Calculated properties

| Crystal | Space group | Theory | r2SCAN E_g w/o SOC [eV] | measured |
|---|---|---|---|---|
| BaGe2Br6 | C2/m | r2SCAN | 2.26 | - |
| half-Heusler HfRhSb | F-43m | r2SCAN | 1.24 | - |
| Rb2WF8 | Imm2 | r2SCAN | 3.89 | - |
| MgBi | P2₁2₁2₁, orthorhombic | r2SCAN | 0.27 | - |
| GaAl₃O₆ | P-1, triclinic | r2SCAN | 4.65 | GaAl3O6 (alloy, R-3c): band gap = 7.88 eV (film, XPS energy-loss onset) |
| Cu₂BrCl | I-42d, tetragonal | r2SCAN | 0.95 | - |
| Hg₃Te₂Br₂ | I2₁3, cubic | r2SCAN | 1.96 | band gap = 2.7 eV (cubic) |
| Fr₂AuSbCl₆ | Fm-3m, cubic | r2SCAN | 0.38 | - |
| Zr₂O(AsO₄)₂ | C2/m, monoclinic | r2SCAN | 5.14 | - |
| Cs3Pb2Cl4F3 | Imm2 | r2SCAN | 3.63 | - |
| LiCuThSe₃ | Cmcm, orthorhombic | r2SCAN | 1.68 | - |
| ZnBeS₂ | R3m, rhombohedral | r2SCAN | 3.30 | - |
| C₁₀H₁₃NO₅Rh | P-1, triclinic | r2SCAN | 2.37 | - |
| C₁₀H₁₂N₆O | C2/c, monoclinic | r2SCAN | 1.95 | - |
| SrPa2S6 | P-31m | r2SCAN | 2.11 | - |
| Ag₃VO₄ | I-42m, tetragonal | r2SCAN | 0.86 | - |
| C₁₇H₁₄O₇ | P-1, triclinic | r2SCAN | 2.07 | - |
| Li₃InF₆ | P2₁/c, monoclinic | r2SCAN | 6.24 | - |
| KCaBr₂Cl | Cmcm, orthorhombic | r2SCAN | 5.15 | - |
| Li3HTe | Pm-3m | r2SCAN | 3.42 | - |
| huntite-type YSc₃(BO₃)₄ | - | r2SCAN | 5.13 | - |
| CsLiCu2Cl4 | I222 | r2SCAN | 2.79 | - |
| Ba3V4S13 | C2/c | r2SCAN | 1.25 | - |
| AgBr₄Cl | P-1, triclinic | r2SCAN | 1.35 | - |